AsFe2 (P4/nmm) by revPBE -> spin moment of Fe 2.54 μB; vs measured: ordered moment = 1.28 μB (for Fe, neutron diffraction)